MS2 gives yuanjiangite (AuSn) (+1% uniaxial deformation along [0001]) a D(E) averaged from about 0.2 eV below to about 0.2 eV above E_F of 0.331 states/eV per atom, an average band velocity magnitude at E_F of 11.51 10⁵ m/s, a strain-induced change in total energy of 1.291 meV per atom and a uniaxial stress (tension positive) of 1.447 GPa.

revPBE+D3 predicts that MnGeO₃ (manganese metagermanate) (#61) (remark: D3 may have made this false) has a unit-cell parameter a of 5.481 Å, a lattice parameter b of 19.412 Å and a unit cell dimension c of 9.242 Å. Measurements on it find a = 5.437, b = 19.245, c = 9.228 Å (diffraction, on the paper's own axes).